Simulation summary

[r2SCAN] D022-TiGa3 (I4/mmm): average QTAIM atomic volume of Ti = 11.1 Å^3, average QTAIM atomic volume of Ga = 16.9 Å^3
[r2SCAN] IrCu3 (R-3m): formation energy = 0.05 eV per atom
[HSE06 with spin–orbit coupling] La2TiO5 (Pnma), hole transport: thermopower at 900 K for a doping level of 1e+18 cm⁻³ = 796 uV/K, thermopower at 900 K for a doping level of 1e+19 cm⁻³ = 597 uV/K, thermopower at 900 K for a doping level of 1e+20 cm⁻³ = 399 uV/K, thermopower at 900 K for a doping level of 1e+21 cm⁻³ = 200 uV/K
[MACE-MPA-0 (machine-learned potential)] ordered Si0.5Ge0.125Sn0.375 (R3): lowest ω_opt(Γ) (< 0 if imaginary) = 59.85 cm⁻¹
[r2SCAN] MgZrCu2 (P6_3/mmc): real permittivity ε′ at 633 nm = 2.2, imaginary part of the relative permittivity at 633 nm = 15
[DD-RSH-CAM] TeSO4 (Ima2), O vacancy, site 8c at 0.07 0.64 0.5 (remark: By its imaginary polar vibration the perfect crystal would distort at 0 K, and these numbers are for the undistorted form): (2+/+) defect level above the top of the valence band = 2.34 eV, (2+/+) defect level below the bottom of the conduction band = 3.21 eV, (+/0) defect level above the top of the valence band = 2.77 eV, (+/0) defect level below the bottom of the conduction band = 2.79 eV, (0/-) defect level above the top of the valence band = 3.45 eV, (0/-) defect level below the bottom of the conduction band = 2.10 eV
[HSE06] CsLaO2 (R-3m): theoretical minimum direct energy gap = 3.98 eV, theoretical E_g^SOC = 3.91 eV
[r2SCAN+rVV10] C18H20N4O6 (P-1): hole effective mass at 14° from the b axis = 4.1 m0, m_h* at 4° from [111] = 12 m0
[Boltzmann equation in r2SCAN] K3Ta3O6(BO3)2 (P-62m), temperature: 300, grain: 20: BTE-calculated mean phonon thermal conductivity κ_ph at room temperature using the r²SCAN functional = 2.52 W/m-K, κ_lat along the lowest-conductivity axis (T = 300 K, BTE, r²SCAN) = 1.46 W/m-K, max-to-min anisotropy ratio of the phonon thermal conductivity at room temperature from r²SCAN BTE calculations = 3.16, average phonon linewidth-to-frequency ratio at room temperature from the Boltzmann transport equation with r2SCAN = 5.63 %, relative coherence contribution to the lattice thermal conductivity at room temperature (BTE, r2SCAN) = 24.98 %, mean phonon thermal conductivity κ_ph at room temperature and 20 nm grain size calculated with the r2SCAN functional = 1.9 W/m-K
[r2SCAN+rVV10] BaCdGeS4 (Ama2): static dielectric constant ε_0 = 8.8
[r2SCAN+U shifted to the HSE06 gap] Li4FeZrO6 (C2): theoretical absorption onset energy minus bandgap = 0.30 eV, direct optical absorption onset E_onset at 10 μm⁻¹ = 1.98 eV, maximum theoretical PV efficiency for a 0.5-micrometer-thick absorber (direct absorption only) = 11.6 %
[r2SCAN] Ta4GeB (P4/mcc): density of states at the Fermi level with spin-orbit coupling = 0.38 per eV per atom
[r2SCAN] W3Ru (Pm-3m): volume per atom = 15.4 Å³ per atom
[r2SCAN] SrGaAsO (P63mc): Kurtz–Perry effective second-harmonic generation coefficient d_KP = 5.19 pm/V, largest nonlinear optical coefficient d with fundamental and second harmonic polarised in the same direction = 6.69 pm/V, Miller δ = 0.024 pm/V
[r2SCAN] Hf2ZnAl3 (P6_3/mmc): net magnetization = 0.00 Bohr magnetons per atom
[r2SCAN] G-phase Hf6Ni16Ge7(311), ISPIN = 1: E_surf = 2.29 J m-2
[r2SCAN] CaWO4 (I41/amd), (101) surface, ending in Ca over 2 O: E_surf = 0.54 J m-2
[HSE06] Nb2AgC (P6_3/mmc): c33 = 241.8 GPa, c44 = 29.50 GPa, polycrystalline Poisson's ratio ν (Hill average) = 0.333, longitudinal sound speed in the polycrystalline material = 5.319 km s⁻¹, polycrystalline transverse sound velocity = 2.660 km s⁻¹, θ_D^el = 359.3 K
[r2SCAN+rVV10] KUTiTe5 (Pmma): N(E_F) = 0.30 per eV per atom
[N12] Ba5Ga5Si (P-6m2): density of states within about 0.4 eV of the Fermi energy = 0.450 states/eV per atom
[r2SCAN] TlBa2YF8 (I-4m2): zz component of the Tl electric-field-gradient tensor in its principal axis system = -4.35 ×10²¹ V/m², thallium electric field gradient (EFG) asymmetry parameter = 0.00, zz component of the Y electric-field-gradient tensor in its principal axis system = 0.31 ×10²¹ V/m², yttrium electric field gradient (EFG) asymmetry parameter = 0.00, zz component of the F electric-field-gradient tensor in its principal axis system = 2.64 ×10²¹ V/m², fluorine electric field gradient (EFG) asymmetry parameter = 0.28
[r2SCAN] Zr2CS MAX phase (P63/mmc): bare plasma frequency ω_pl = 3.27 eV, rms electron group velocity at E_F = 6.03 ×10⁵ m/s, figure of merit ρ_0λ = 29.9 ×10⁻¹⁶ Ω m², minimum plasma frequency = 2.55 eV, maximum plasma energy ħω_p = 3.57 eV, resistivity × MFP along the best axis = 25.4 ×10⁻¹⁶ Ω m²
[r2SCAN] Mg2CoGa3 (P6_3/mmc): shortest Co–Ga bond length = 2.50 Å, shortest Mg–Ga bond length = 2.88 Å
[HSE06] Ba3Y4O9 (R3), biaxially strained by -2.4% in the (0001) plane: theoretical E_g = 5.02 eV [observed: unstrained Ba3Y4O9 (R3): band gap 5.59 eV (powder, diffuse reflectance)]
[r2SCAN] Cu2HgSnTeS3(110) (Cm), S termination above Cu: E_vac − E_F = 6.16 eV
[r2SCAN] La2NiCu3Ge4 (P-4m2): reflectance at 450 nm = 47 %, reflectance at 550 nm = 50 %, reflectance at 633 nm = 52 %, reflectance at 650 nm = 52 %
[r2SCAN+rVV10] YSc2Sb (Cmcm): average Bader charge of Y = 1.48 e, average Bader charge of Sb = -2.27 e
[HSE06] In3YSb2Se6 (Cm): lowest ω_opt(Γ) (< 0 if imaginary) = 32.67 cm⁻¹
[r2SCAN] Sr3Cu4Sn4 (Immm): formation energy = -0.41 eV per atom
[r2SCAN+rVV10] Mo2CoAs3 (P-6m2): formation energy = -0.28 eV per atom
[r2SCAN] Pd3In (Pmmn), (100) surface, 9.2 Å film: average nearest-neighbour interatomic distance = 2.776 Å, film thickness t from the outermost nuclear positions = 6.891 Å, shortest interatomic distance = 2.767 Å
[r2SCAN] BaTeF6 (Fdd2): maximum thickness-shear electromechanical coupling coefficient k² = 5.7 %, maximum effective transverse piezoelectric stress constant of a clamped thin film = 0.31 C/m2, maximum thin-film energy harvesting figure of merit = 1.3 GPa